First-principles data

- tetragonal Ca₂SrF₆ (space group I4/mmm), conduction electrons: r2SCAN with spin–orbit coupling absolute Seebeck coefficient S(T = 300 K) at doping level N = 1e+18 cm⁻³ -427 μV K⁻¹, absolute Seebeck coefficient S(T = 300 K) at doping level N = 1e+19 cm⁻³ -234 μV K⁻¹, absolute Seebeck coefficient S(T = 300 K) at doping level N = 1e+20 cm⁻³ -80 μV K⁻¹
- monoclinic Ag₃FeAs₂O₈ (space group C2/m): r2SCAN+U total magnetic moment per atom 0.0 Bohr magnetons per atom
- orthorhombic Li₂SiO₃ (space group Cmc2₁): r2SCAN+rVV10 cell volume per atom 10 Å^3/atom [measured: volume = 9.84 Å³/atom (diffraction)]
- hexagonal NiFeP (space group P6̄2m): r2SCAN bare plasma frequency ωpl 2.15 eV, vF,rms 1.92 ×10⁵ m/s, ρ0λ product 22.4 ×10⁻¹⁶ Ω m², minimum plasma frequency 1.97 eV, largest intraband plasma frequency 2.23 eV, electrical resistivity times electron mean free path (ρ·λ) for transport along the best axis 21.4 ×10⁻¹⁶ Ω m²
- monoclinic KNH₂ (space group P2₁/m): r2SCAN+rVV10 F_vib including zero-point energy at 50 K 164 meV atom⁻¹, F_vib including zero-point energy at 100 K 162 meV atom⁻¹, F_vib including zero-point energy at 200 K 151 meV atom⁻¹, F_vib including zero-point energy at 298 K 133 meV atom⁻¹, F_vib including zero-point energy at 600 K 47 meV atom⁻¹, F_vib including zero-point energy at 1000 K -111 meV atom⁻¹
- Heusler InZrCu₂: r2SCAN phonon cutoff energy 27 meV
- amorphous Ga₂O₃–ZnO–SnO₂ (77 mol% Ga₂O₃, 12.4 mol% ZnO, 10.6 mol% SnO₂): r2SCAN+rVV10 (remark: a learned potential made the glass) mass per unit volume 5.358 g/cm³, modulus of elasticity 111.680 GPa, average number of nearest neighbors per cation 4.557, mean bond length ⟨d⟩ 1.908 Å, energy of formation from the elements -1.962 eV atom⁻¹
- monoclinic C₃H₅LiO₂ (space group P2₁/c): r2SCAN+rVV10 bulk modulus B 14 GPa